Computed values

MnSb4SeS6 (C2/m) | r2SCAN+rVV10 (remark: has imaginary modes; without LO-TO splitting) | top zone-centre optical mode: 324 cm^-1
Li2InGaS4 (I-4) | MACE-MPA-0 (machine-learned potential) (remark: without LO-TO splitting) | top zone-centre optical mode: 369 cm^-1
zinc cyanamide (ZnCN2) (I-42d), at a pressure of 4 GPa | r²SCAN (remark: without LO-TO splitting) | top zone-centre optical mode: 2142 cm^-1
LaLu3N2Se2F2 (Cm) | GGA-PBEsol (remark: without LO-TO splitting) | top zone-centre optical mode: 590 cm^-1
delafossite silver indium oxide, uniaxially strained by -3% along [11-20] | r²SCAN (remark: without LO-TO splitting) | top zone-centre optical mode: 617 cm^-1; vs observed: unstrained AgInO2 (3-layer polytype, R-3m): highest zone-centre phonon 614 cm⁻¹ (powder, Raman)
silver chromium thiophosphate (AgCrP2S6) (P2/c) | r2SCAN+rVV10 (remark: without LO-TO splitting) | top zone-centre optical mode: 659 cm^-1; vs observed: highest zone-centre phonon 656.8 cm⁻¹ (Raman scattering)
CsNaMnH6 (F-43m) | WC (remark: without LO-TO splitting) | top zone-centre optical mode: 1708 cm^-1
AgSbSe (C2/m), constrained to the AgSbTe lattice | GGA-PBEsol (remark: doubtful: a control may not isolate what it is meant to, or may not be quite as described; without LO-TO splitting) | top zone-centre optical mode: 161 cm^-1
Tl3BiO3 (P2_1/m) | r2SCAN+rVV10 (remark: without LO-TO splitting) | top zone-centre optical mode: 482 cm^-1
Rb2Ag2SeTe (P-6m2), biaxial ε∥ = -1%, (10-10) plane | PET-MAD-S 1.6 (machine-learned potential) (remark: without LO-TO splitting) | top zone-centre optical mode: 160 cm^-1
ordered CdSe0.5Te0.5 (P-4m2), under uniaxial strain of +3% in the [100] direction, other dimensions fixed | GGA-PBEsol (remark: without LO-TO splitting) | top zone-centre optical mode: 161 cm^-1
BaAuO4 (P-1) | HSE (remark: without LO-TO splitting) | top zone-centre optical mode: 1261 cm^-1